Simulation summary

crystal; space group; system; functional; remark; result; experimental value
Hf2Cr4Zn3C3; C2/c; -; r²SCAN; -; "mean Bader charge (Hf) 1.75 e; mean Bader charge (Cr) 0.89 e; mean Bader charge (Zn) -0.59 e; mean Bader charge (C) -1.76 e"; -
CuScSnS4; Imma; at 600 K; r²SCAN; -; "median free path (heat carriers) 50 nm; median speed (heat carriers) 2.7 km/s; median lifetime (heat carriers) 14 ps"; -
Ba3(BO3)P; P63/mmc; N on the O site (N_O); r²SCAN with HSE06 band edges; further charges may be stable; "zero phonon line (electron capture at charge 0) 1.66 eV; relaxation energy (electron capture at charge 0) 0.65 eV; mean phonon energy (electron capture at charge 0) 64 meV; lower bound on the Huang Rhys factor (electron capture at charge 0) 10.2; emission peak if radiative (electron capture at charge 0) 1.01 eV"; -
amorphous ZnO–Ga2O3–ZrO2 (64 mol% ZnO, 16.3 mol% Ga2O3, 19.8 mol% ZrO2); -; -; r²SCAN+rVV10; "a learned potential made the glass; this method failed its lab check; its conductivities tend to be low"; Allen-Feldman thermal conductivity (600 K) 0.953 W/(m K); -
Am(HF)(BF4)2F; P21/m; -; r²SCAN; -; site moments (Am) 5.37 μB; -
BaAg2CuF6; P21/c; -; r²SCAN; -; "elastic constant (C44) 7.1 GPa; elastic constant (C55) 11.2 GPa; elastic constant (C66) 23.2 GPa; elastic constant (C15) -5.9 GPa; elastic constant (C25) 8.2 GPa; elastic constant (C35) -2.6 GPa"; -
C16H22Se8; P-1; -; HSE06+D3(BJ); -; computed smallest direct gap 1.312 eV; -
TaRuSi; Ima2; neutral vacant Ta site (Va_Ta), site 4b at 0.25 0.22 0.36, Ta-rich; r²SCAN; -; "unrelaxed formation energy 1.99 eV; change of net moment 0.0 μB"; -
spherocobaltite (cobalt carbonate); -; -; rev-vdW-DF2, Reuss's bound, as under hydrostatic pressure; -; bulk modulus 123 GPa; bulk modulus = 125 GPa (calcite structure, powder, 300 K, high-pressure energy-dispersive XRD)
CrNi2Ir; P42/mmc; -; r²SCAN; -; "density 12.52 g/cm³; energy above competing phases 41 meV/atom; states at Fermi level 0.85 per eV per atom"; -
double perovskite Sr2MgUO6; -; Mg antisite on the U site (Mg_U); r²SCAN with HSE06 band edges; -; "unpaired electrons (charge -1) 1; unpaired electrons (charge -2) 2; unpaired electrons (charge -3) 1; unpaired electrons (charge -4) 0.00"; -
Ca10Pt7Si3; P63/mcm; (10-10) surface, ending in Ca2Pt3Si over 2 Ca and, on the other side, ending in 2 Ca over Si; r²SCAN; -; "mean surface energy 0.95 J/m²; mean tensile surface stress averaged over directions 0.9 N/m"; -
Cs2CeZnO4; I-4; -; r²SCAN; -; "electrons per atom (filled shells, Cs 5p) 5.9; band centre from the valence band top (filled shells, Cs 5p) -7.89 eV; electrons per atom (filled shells, Ce 5d) 1.7; band centre from the valence band top (filled shells, Ce 5d) -2.25 eV; electrons per atom (filled shells, Ce 4f) 0.9; band centre from the valence band top (filled shells, Ce 4f) -1.33 eV"; -
CrAu5; C2/m; -; r²SCAN; -; volume 17.2 Å³ per atom; -
Sr3FeRhO6; R-3c; at 600 K; r²SCAN+U; -; "lattice thermal conductivity 3.0 W/(m K); isotopically pure lattice thermal conductivity 3.0 W/(m K); lattice thermal conductivity in 100 nm grains 2.6 W/(m K); lattice thermal diffusivity 1.0 mm²/s; isochoric heat capacity 2.96 MJ/(m³ K); heat capacity weighted anharmonic linewidth percent of frequency 4.8"; -
ZrIrIn5; P4/mmm; -; r²SCAN; metallic, and in good metals electrons carry most of the heat; "electronic thermal conductivity by Wiedemann Franz at 300 K 26 W/(m K); bulk over shear modulus 2.67; longitudinal sound speed 3.96 km/s; transverse sound speed 1.98 km/s; mean sound speed 2.22 km/s; Debye temperature 237 K; minimum lattice thermal conductivity 0.56 W/(m K)"; -
Zr5Nb; Cmmm; -; r²SCAN; -; "colour CIELAB (L*) 77; colour CIELAB (a*) 3; colour CIELAB (b*) -1; colour CIELAB (C*) 3"; -
LiSrRuF6; P312; -; HSE06; -; computed least direct gap 2.80 eV; -
BaMgPd2Zn2; P-3m1; -; r²SCAN; -; "field gradient Vzz (Zn) 4.19 ×10²¹ V/m²; field gradient's asymmetry (Zn) 0.00; quadrupole coupling size (Zn) 12.4 MHz; highest NQR line (Zn) 3.71 MHz"; -
SrCl2 (111) deposited on CsICl2 (12-32); -; -; r²SCAN+rVV10; -; "work of separation 0.188 J/m²; shortest distance across 2.99 Å; interface dipole 0.512 eV"; -
MoPd9Ag2; P4/mmm; -; r²SCAN; -; "interband ε2 (0.5 eV) 108; interband ε2 (0.75 eV) 74; interband ε2 (1 eV) 63; interband ε2 (1.25 eV) 46; interband ε2 (1.5 eV) 38; interband ε2 (2 eV) 27"; -
Li3TaSe4; P-43m; -; PBEsol; -; bulk modulus 10 GPa; -
amorphous Sb50Te32Si10P8; -; -; r²SCAN+rVV10; a learned potential made the glass; "density 5.506 g/cm³; Young's modulus 25.9 GPa; mean coordination 2.90; mean bond length 2.759 Å; formation energy 0.0523 eV/atom"; -
Cd2STe; R-3m; -; HSE06; -; density of states within about 0.2 eV of the Fermi level 0.132 states/eV per atom; -
NaRbTa2S4; P-3m1; -; PET-MAD-S 1.6 (machine-learned potential); -; "lowest optical phonon at the zone centre (negative if imaginary) 41.22 cm⁻¹; mean lattice thermal conductivity at 300 K 9.127 W/(m K); lattice thermal conductivity across the c axis at 300 K 12.43 W/(m K); lattice thermal conductivity along the c axis at 300 K 2.512 W/(m K); mean lattice thermal conductivity at 300 K with a single isotope of each element 9.301 W/(m K)"; -
AgAlSe2; P63/mmc; -; r²SCAN; -; "mean electronic relative permittivity 7.040; long-wavelength refractive index (mean over directions) 2.653"; AgAlSe2 (chalcopyrite, I-42d): refractive index = 2.47
InGa6Al; Amm2; -; r²SCAN; -; "unscreened plasma energy of free electrons 10.28 eV; least unscreened plasma energy over polarisations 9.05 eV; lowest plasmon 13.36 eV; plasmonic quality −ε1/ε2 at 633 nm 2.4; sunlight absorbed by an opaque piece 9 %; daylight through a 10 nm film 10 %"; -
KMgScS3; P21/m; -; r²SCAN+rVV10; -; formation energy -1.83 eV per atom; -
LiCa5BiS2F10; I4mm; -; r²SCAN+rVV10; -; net magnetic moment 0.00 μB per atom; -
Pd7Ag; Fm-3m; neutral vacant Pd site (Va_Pd) (next to 2 Ag and 10 Pd), 32-atom cell, Ag-rich; r²SCAN; doubtful; formation energy 1.22 eV; -
MgRh2O6; P-31m; -; PBEsol; -; "density of states within about 0.2 eV of the Fermi level 0.881 states/eV per atom; shear modulus (Hill average) 62.00 GPa; Young's modulus (Hill average) 159.9 GPa; elastic constant C11 236.6 GPa; elastic constant C12 104.5 GPa; elastic constant C13 91.66 GPa"; -
Cs2AgAuTe2; P-6m2; -1% uniaxial strain along [0001]; r²SCAN; -; lowest optical phonon at the zone centre (negative if imaginary) 31.69 cm⁻¹; -